Q: What does GAM give for BaVO2H (P4/mmm) (remark: doubtful: it includes the strain energy of another functional's geometry)?
A: The formation energy is -1.56 eV/atom.

Task: estimate the hybrid DFT (HSE06) result for the Se-B pair (SeSi–BSi) in c-silicon.
Answer: net spin moment (charge +1) 0 μB and net spin moment (charge 0) 1 μB

Task: estimate the DFT (r2SCAN) result for Lu3InC (Pm-3m).
Answer: density 10.07 g/cm³, energy above competing phases -196 meV/atom, cohesive energy 5.31 eV/atom and states at Fermi level 0.07 per eV per atom

Task: estimate the DFT (r2SCAN) result for Sc3CoAs2 (Pnma).
Answer: electrons per atom (filled shells, Sc 3d) 1.9, band centre from the Fermi level (filled shells, Sc 3d) -2.23 eV, electrons per atom (filled shells, Co 3d) 8.0, band centre from the Fermi level (filled shells, Co 3d) -1.77 eV, electrons per atom (filled shells, As 4s) 1.6 and band centre from the Fermi level (filled shells, As 4s) -11.87 eV

Task: estimate the r2SCAN+U result for Co3(AsO4)2 (cobalt arsenate) (Cmce).
Answer: density 5.32 g/cm³ and energy above competing phases -21 meV/atom
When Co3(AsO4)2 (P21/c) is measured, the density is 5.2 g/cm³ (single crystal, X-ray density, X-ray diffraction).

Q: What does SevenNet-l3i5 (machine-learned potential) give for MoCoRhAl3 (P4/mmm) (SL with (m, n) = (1, 1)) (remark: doubtful: it relaxed to a cell whose proportions differ from the given one's by over 8%)?
A: The formation energy is -0.57 eV/atom.

Task: estimate the DFT (r2SCAN) result for Ni2Rh2Ir5 (C2/m).
Answer: electrons per atom (filled shells, Ni 3d) 8.7, band centre from the Fermi level (filled shells, Ni 3d) -2.15 eV, electrons per atom (filled shells, Rh 4d) 8.2, band centre from the Fermi level (filled shells, Rh 4d) -3.33 eV, electrons per atom (filled shells, Ir 5d) 7.8 and band centre from the Fermi level (filled shells, Ir 5d) -3.88 eV

Task: estimate the Boltzmann equation in r2SCAN+rVV10, with Se's mass set to 32.1 result for zinc-blende CdSe (F-43m) (temperature: 300, mass of: Se, mass: 32.1).
Answer: mean lattice thermal conductivity at 300 K by the Boltzmann equation in r2SCAN, with one element's mass changed 9.03 W/(m K), lattice thermal conductivity in its best direction at 300 K by the Boltzmann equation in r2SCAN, with one element's mass changed 9.03 W/(m K), lattice thermal conductivity in its worst direction at 300 K by the Boltzmann equation in r2SCAN, with one element's mass changed 9.03 W/(m K), ratio of the best direction's lattice thermal conductivity to the worst's at 300 K by the Boltzmann equation in r2SCAN, with one element's mass changed 1.00, mean lattice thermal conductivity with one isotope of each element at 300 K by the Boltzmann equation in r2SCAN, with one element's mass changed 9.45 W/(m K) and mean width of the phonons, as a share of their frequency, at 300 K by the Boltzmann equation in r2SCAN, with one element's mass changed 1.18 %

Q: What does DFT (r2SCAN) give for HoAu2Si2 (I4/mmm)?
A: The electrons per atom (filled shells, Ho 5d) is 2.2, the band centre from the Fermi level (filled shells, Ho 5d) is -3.15 eV, the electrons per atom (filled shells, Au 5d) is 9.6, the band centre from the Fermi level (filled shells, Au 5d) is -5.97 eV, the electrons per atom (filled shells, Si 3p) is 3.2 and the band centre from the Fermi level (filled shells, Si 3p) is -4.47 eV.

Q: What does hybrid DFT (HSE06) give for Hf3Pt2NiGe3 (P3m1)?
A: The calculated band gap is 1.05 eV.

Q: What does r2SCAN+rVV10 give for PrZrCl7 (P-1)?
A: The density is 3.22 g/cm³ and the energy above competing phases is 23 meV/atom.

Q: What does DFT (r2SCAN) give for B2 WMo (Pm-3m)?
A: The electrons per atom (filled shells, W 5d) is 4.8, the band centre from the Fermi level (filled shells, W 5d) is -3.09 eV, the electrons per atom (filled shells, Mo 4d) is 5.2 and the band centre from the Fermi level (filled shells, Mo 4d) is -3.05 eV.

Q: What does DFT (r2SCAN) give for Ti4WPd3 (P4/mmm)?
A: The width of hyperbolic range is 0.00 eV and the mean interband ε2 from 800 to 2500 nm is 48.

Q: What does PET-OMat-S (machine-learned potential) give for vacancy-ordered layered perovskite cesium bismuth bromide ((0001) plane strained biaxially by +3%)?
A: The volume is 43.9 Å³/atom.
Experiment gives unstrained Cs3Bi2Br9 (P-3m1) a volume of 38.79 Å³/atom (diffraction).

Task: estimate the r2SCAN+rVV10 result for Cu3In2Sb4 (P3).
Answer: energy above competing phases 45 meV/atom, cohesive energy 3.25 eV/atom and states at Fermi level 0.18 per eV per atom

Task: estimate the DFT (r2SCAN) result for K4NaF5 (R-3m).
Answer: field gradient Vzz (Na) 0.98 ×10²¹ V/m², field gradient's asymmetry (Na) 0.00, quadrupole coupling size (Na) 2.47 MHz and highest NQR line (Na) 1.23 MHz